Simulation summary

| compound | symmetry | system | experiment | functional | remark | result |
|---|---|---|---|---|---|---|
| Ag2SiS3 | Cc | -1% uniaxial strain along [010] | - | HISS | - | volume 21.3 Å³/atom |
| okayamalite (Ca2SiB2O7) | - | - | - | r2SCAN meta-GGA | - | elastic constant (C11) 314 GPa; elastic constant (C12) 107 GPa; elastic constant (C13) 78.3 GPa; elastic constant (C33) 254 GPa; elastic constant (C44) 79.0 GPa; elastic constant (C66) 113 GPa |
| tetragonal cesium strontium chloride | - | - | - | r2SCAN+rVV10 | - | gap slope with pressure 148 meV/GPa; computed gap slope with log volume -3.47 eV; computed least direct gap slope with log volume -2.28 eV; hydrostatic bulk modulus 23.5 GPa |
| Ag5Au6In | Immm | - | - | r2SCAN meta-GGA | - | states at the Fermi level per eV per atom of its element (Ag 4d) 0.047; states at the Fermi level per eV per atom of its element (Au 5d) 0.091; states at the Fermi level per eV per atom of its element (In 5s) 0.15; states at the Fermi level per eV per atom of its element (In 5p) 0.52 |
| Ti2SnN | R3m | - | - | r2SCAN meta-GGA | - | computed band gap with spin-orbit coupling 0.00 eV |
| Mo3Mn3C | Fd-3m | - | - | r2SCAN with spin–orbit coupling | - | orbital moments (spins along a, Mo) -0.003 μB |
| VPt7 | Fm-3m | - | - | PET-OMat-S (machine-learned potential) | without LO-TO splitting | highest zone-center phonon 189 cm-1 |
| Ca2(C2O4)Cl2·2H2O | C2/m | - | - | r2SCAN meta-GGA | - | elastic constant (C44) 19.0 GPa; elastic constant (C55) 17.6 GPa; elastic constant (C66) 37.1 GPa; elastic constant (C15) 9.1 GPa; elastic constant (C25) 3.5 GPa; elastic constant (C35) -0.8 GPa |
| KAmO2(CO3) | P6_3/mmc | - | - | r2SCAN meta-GGA | - | field gradient Vzz (K) -0.192 ×10²¹ V/m²; field gradient's asymmetry (K) 0.67; quadrupole coupling size (K) 0.280 MHz; highest NQR line (K) 0.150 MHz; field gradient Vzz (C) 2.95 ×10²¹ V/m²; field gradient's asymmetry (C) 0.05 |
| Ge2STe | Pmc21 | sheet, 4 layers | - | HSE06 hybrid DFT | doubtful | surface electron affinity 3.33 eV |
| Ti2PtRhCu2Al2 | P-4m2 | - | - | HSE06 hybrid DFT | doubtful: it includes the strain energy of another functional's geometry | formation energy -0.79 eV/atom |
| AgMg2InS4 | I-42m | Co on Mg's site | - | r2SCAN with HSE06 band edges | - | transition level above valence band (+1/0) 0.37 eV; transition level below conduction band (+1/0) 2.45 eV |
| KSr(BH4)3 | Pna21 | - | - | r2SCAN meta-GGA | - | vibrational free energy (50 K) 190 meV/atom; vibrational free energy (100 K) 188 meV/atom; vibrational free energy (200 K) 180 meV/atom; vibrational free energy (298 K) 168 meV/atom; vibrational free energy (600 K) 108 meV/atom; vibrational free energy (1000 K) -10 meV/atom |
| UIBr2 | Cmcm | - | - | r2SCAN+rVV10 | - | hole mass within layers 1.4 m_e; hole density of states mass 4.3 m_e; effective density of valence states at 300 K 2.2e+20 per cm³; distance to the next valence band of its spin 0.00 eV; distance to the valence top of the other spin 1.85 eV |
| epsilon-dititanium nitride | P4_2/mnm | (110) slab | - | r2SCAN meta-GGA | - | work function 3.59 eV |
| IrNiP | P4/nmm | - | - | HSE06 hybrid DFT | - | computed band gap 0.00 eV |
| Pb on ZnO(10-10) | - | - | - | r2SCAN with HSE06 band edges | this method failed its lab check | electron barrier 0.00 eV; hole barrier 2.50 eV |
| RbK3Br4F4 | Amm2 | - | - | HSE06 hybrid DFT | - | bulk modulus 20 GPa |
| Sr5MnFe4O10 | Fmmm | - | - | r2SCAN+U shifted to the HSE06 gap | - | computed onset above band gap 0.74 eV; onset of direct absorption at 10 per μm 1.72 eV; direct absorption at 589 nm 2.5 per μm; efficiency of an ideal solar cell 0.5 μm thick by direct absorption 13.0 % |
| NbTa5Mo6 | Immm | 9 GPa | - | PET-MAD-S 1.6 (machine-learned potential) | - | volume 16.0 Å³/atom |
| C4H4BrN2NaO3 | C2/c | N vacancy defect (Vac_N), 8f (0.25, 0.49, 0.99) | - | r2SCAN+rVV10 with HSE06 band edges | - | zero phonon line (electron capture at charge +1) 2.98 eV; relaxation energy (electron capture at charge +1) 1.12 eV; mean phonon energy (electron capture at charge +1) 160 meV; classical barrier to nonradiative capture (electron capture at charge +1) 0.77 eV; emission peak if radiative (electron capture at charge +1) 1.86 eV; emission width at 300 K (electron capture at charge +1) 1.00 eV |
| InSbS4 | P2/m | - | - | r2SCAN+rVV10 | - | highest phonon frequency 358 cm-1; highest longitudinal phonon frequency at gamma 353 cm-1; mean phonon frequency 206 cm-1; Debye temperature of the mean phonon frequency 396 K; widest phonon gap 0 cm-1; zero point energy 38.4 meV/atom |
| Ag2ZrTeO6 | C2/m | - | - | HSE06 hybrid DFT | - | computed least direct gap 3.48 eV |
| CaAl2Te4 | P4/nbm | - | - | r2SCAN and r2SCAN+rVV10 | - | electronic permittivity 7.15; ionic permittivity 5.18; refractive index 2.67; birefringence 0.272; reflectance below the gap 0.208; electronic polarisability 35.1 Å³ per formula unit |
| Mg2TeSe | Cm | Mg vacancy defect (Vac_Mg), 2a site at (0.23, 0, 0.74) | - | r2SCAN+rVV10 with HSE06 band edges | - | zero phonon line (electron capture at charge -1) 1.26 eV; relaxation energy (electron capture at charge -1) 0.39 eV; mean phonon energy (electron capture at charge -1) 27 meV; lower bound on the Huang Rhys factor (electron capture at charge -1) 14.2; classical barrier to nonradiative capture (electron capture at charge -1) 0.49 eV; emission peak if radiative (electron capture at charge -1) 0.87 eV |
| BaNb3S6 | P6_3/mcm | - | - | r2SCAN meta-GGA | - | mean Bader basin volume (Ba) 30.1 Å³; mean Bader basin volume (Nb) 13.2 Å³; mean Bader basin volume (S) 26.0 Å³ |
| GaCrSe3 | Pnma | calculated at 300 K | - | r2SCAN meta-GGA | - | lattice thermal conductivity 9.9 W/(m K); isotopically pure lattice thermal conductivity 10 W/(m K); lattice thermal conductivity in 100 nm grains 4.9 W/(m K); lattice thermal diffusivity 6.2 mm²/s; isochoric heat capacity 1.61 MJ/(m³ K); heat capacity weighted anharmonic linewidth percent of frequency 0.66 |
| Ca2Au6Ga | P-3m1 | - | - | r2SCAN meta-GGA | - | states at Fermi level with spin-orbit coupling 0.37 per eV per atom |
| cobalt triphosphide skutterudite | - | - | volume = 14.33 Å³/atom (diffraction) | r2SCAN0 | - | volume 14.0 Å³/atom |
| MoSi2-type Zr2Pd | I4/mmm | (103) slab, outermost layer Zr2Pd, subsurface Zr2Pd | - | r2SCAN meta-GGA | - | work function 3.85 eV |
| PdGeSi | P4/nmm | - | - | MACE-MPA-0 (machine-learned potential) | - | bulk modulus 83 GPa |
| FeB-type YbAg | - | - | - | r2SCAN meta-GGA | - | reflectance (450 nm) 64 %; reflectance (550 nm) 63 %; reflectance (633 nm) 69 %; reflectance (650 nm) 70 % |